HSE06+D3 predicts that KTaO3 (Pm-3m) has a formation energy of -2.81 eV per atom. In experiments on it, the formation enthalpy is -1408 kJ/mol (perovskite, powder, calorimetry). DFT (r2SCAN) predicts that CaTa2Rh3 (P4/mmm) has a wavelength of the reflectance dip of 470 nm and a reflectance at the dip minimum of 42 %. PBEsol+SOC gives ditantalum pentoxide (#65) a calculated largest spacing between adjacent energy levels near the Fermi level of 2.066 eV and a calculated HOMO-LUMO energy gap ΔE$_{HL}$ of 2.066 eV. Experiment gives Ta2O5 (phase not stated) a band gap of 4.0 eV (approximate). DFT (r2SCAN) predicts that Sc$_{5}$PtAu$_{2}$ (#55) has a real dielectric function ε$_{1}$(633 nm) of -1.3 and an imaginary part of the dielectric function at 633 nm of 16.